DFT results

orthorhombic Ca3LaGe2 (calcium lanthanum germanide) (space group Pmc2_1); r2SCAN meta-GGA; elastic constant (C44) 19.4 GPa; elastic constant (C55) 34.4 GPa; elastic constant (C66) 22.3 GPa
tetragonal ThOTe (space group P4/nmm); r2SCAN meta-GGA (remark: it relaxed far from the starting structure); cohesive energy 6.58 eV per atom
rhombohedral BiSbTeSe2 (space group R3m); HSE06 hybrid DFT; computed least direct gap 0.73 eV; vs experiment: BiSbTeSe2 (tetradymite solid solution, R-3m): band gap 0.3 eV (77 K, scanning tunneling spectroscopy)
orthorhombic intermetallic Na2HgIn3 (space group Pmm2); r2SCAN meta-GGA; states at Fermi level with spin-orbit coupling 0.32 per eV per atom
tetragonal SrPdZnGe2 (strontium palladium zinc germanide) (space group I-4m2); r2SCAN meta-GGA; states at the Fermi level 0.31 per eV per atom
orthorhombic Li2PdRhF8 (lithium palladium rhodium fluoride) (space group Cmmm); r2SCAN shifted to the HSE06 gap; refractive index at long wavelengths 1.83; electronic permittivity 3.35; refractive index at 589 nm 2.04; birefringence at long wavelengths 0.362; birefringence at 589 nm 0.600; onset of direct absorption at 1 per μm 2.12 eV
tetragonal Mn2BaPAs (space group I4mm); GGA-PBEsol; lowest optical phonon at the zone centre (negative if imaginary) 100.6 cm⁻¹
rhombohedral LaFe2Si (lanthanum iron silicide) (space group R-3m); GGA-PBEsol; bulk modulus 112 GPa
orthorhombic Ag3SbS4 (space group Pmn2_1); HSE06 hybrid DFT; computed least direct gap 1.19 eV; computed band gap with spin-orbit coupling 1.18 eV; computed least direct gap with spin-orbit coupling 1.18 eV
trigonal HfV3Al2C2 (hafnium vanadium aluminum carbide) (space group P3m1); r2SCAN meta-GGA; density of states within about 0.4 eV of the Fermi level 0.503 states/eV per atom
C6H6LiNO4 (space group P21/c); r2SCAN+rVV10; gap slope with pressure -91.2 meV/GPa; computed gap slope with log volume 2.06 eV; computed least direct gap slope with log volume 1.68 eV; hydrostatic bulk modulus 22.6 GPa
Na2AgSb (space group Cmcm), temperature: 600, bands: hse06, carriers: electrons, doping: 19; perturbation theory (r2SCAN); electronic permittivity, as AMSET was given it 10.4
monoclinic Rb3BAs2 (space group C2/c); GGA-PBEsol; volume 33.6 Å³/atom; vs experiment: volume 34.62 Å³/atom (diffraction)
monoclinic Li2NiHfO4 (lithium nickel hafnium oxide) (space group P2/m); r2SCAN+U; net moment 0.00 μB/atom
monoclinic Li2NiP2O8 (space group Cm); r2SCAN+U; site moments (Ni) 1.83 μB
cubic K2HfTaO6 (potassium hafnium tantalum oxide) (space group Fm-3m); HSE06 hybrid DFT; Poisson's ratio (Hill average) 0.255; longitudinal speed of sound in a polycrystal 6.905 km/s; transverse speed of sound in a polycrystal 3.963 km/s; elastic Debye temperature 550.5 K
trigonal CsSbP2O8 (space group P-3); r2SCAN meta-GGA; vibrational free energy (50 K) 88 meV/atom; vibrational free energy (100 K) 85 meV/atom; vibrational free energy (200 K) 75 meV/atom; vibrational free energy (298 K) 59 meV/atom; vibrational free energy (600 K) -23 meV/atom; vibrational free energy (1000 K) -184 meV/atom
hexagonal Zr5Si3P (space group P6_3/mcm); r2SCAN meta-GGA; mean interband ε2 from 800 to 2500 nm 29
monoclinic ScGaO3 (scandium gallium oxide) (space group C2/c), conduction electrons; HSE06 + spin-orbit coupling; highest power factor over relaxation time (300 K) 2.8 ×10¹⁰ W/(m K² s); highest power factor over relaxation time (600 K) 7.7 ×10¹⁰ W/(m K² s); highest power factor over relaxation time (900 K) 14 ×10¹⁰ W/(m K² s)
P6/mmm ScB2(11-20)/P6/mmm BaAg5(11-21); r2SCAN+rVV10; work of separation 2.17 J/m²; shortest distance across 2.23 Å; contact potential 0.451 eV
KNdS2 (space group R-3m), K vacancy; r2SCAN+rVV10 with HSE06 band edges (remark: further charges may be stable; 4f levels left out); transition level above valence band (+1/-1) 0.41 eV; transition level below conduction band (+1/-1) 2.71 eV
tetragonal Ag8Sb (silver antimonide) (space group I4/mmm); HSE06 hybrid DFT (remark: doubtful: it includes the strain energy of another functional's geometry); energy of formation 0.01 eV/atom
orthorhombic La4AsP3 (space group Cmmm); r2SCAN+rVV10; field gradient Vzz (As) 0.12 ×10²¹ V/m²; field gradient's asymmetry (As) 0.12; quadrupole coupling size (As) 0.879 MHz; highest NQR line (As) 0.440 MHz
α-Al2O3, Ga_Al–H_i center; r2SCAN meta-GGA; metastable transition level above valence band (+1/0) 5.14 eV; metastable transition level above valence band (0/-1) 3.79 eV
orthorhombic BaCu2AlS4 (barium copper aluminum sulfide) (space group I222); r2SCAN meta-GGA; nearest neighbours (Cu–S) 2.19 Å; nearest neighbours (Al–S) 2.26 Å; nearest neighbours (Ba–S) 3.18 Å
TlPuBr6 (space group R-3); r2SCAN+rVV10; distance to the next valence band of its spin 0.00 eV
orthorhombic Cs2LiInP2 (cesium lithium indium phosphide) (space group Ibam); r2SCAN+rVV10; electrons per atom (filled shells, Cs 5p) 5.9; band centre from the valence band top (filled shells, Cs 5p) -9.49 eV; electrons per atom (filled shells, In 5s) 1.0; band centre from the valence band top (filled shells, In 5s) -5.71 eV; electrons per atom (filled shells, In 5p) 1.8; electrons per atom (filled shells, P 3p) 4.4
monoclinic YKP2S7 (space group P2_1/c); r2SCAN meta-GGA; energy above hull 0.0 meV/atom; cohesive energy 4.01 eV/atom; density 2.57 g/cm³
glassy tantalum titanium silicon oxide (Ta0.78Ti0.17Si0.05O2.39); r2SCAN+rVV10 (remark: a learned potential made the glass); Cahill-Pohl minimum thermal conductivity at 300 K 0.80 W/(m K); Cahill-Pohl minimum thermal conductivity at high temperature 0.86 W/(m K); longitudinal speed of sound 4.24 km/s; transverse speed of sound 2.32 km/s
monoclinic Ca2HfVO6 (calcium hafnium vanadium oxide) (space group C2/m); r2SCAN+U; mean electron mass 1.30 m_e
Ba2ZnS2F2 (space group P-4m2); r2SCAN meta-GGA; isochoric specific heat at 298 K 0.368 J/(g K)
rhombohedral VGaF6 (vanadium gallium fluoride) (space group R-3), +0.75% biaxial strain in the (0001) plane; HSE06 hybrid DFT; largest spin moment on one atom 1.667 μB